Values from experiment

SeOF2 (Pca21, Z = 4, diffraction) | measured | unit cell volume 263 Å³, or 16.44 Å³ per atom
CuCrS2 (layered rhombohedral R3m, R3m, hexagonal axes, 12 atoms per cell, powder XRD) | measured | unit cell volume 195.9 Å³, or 16.33 Å³ per atom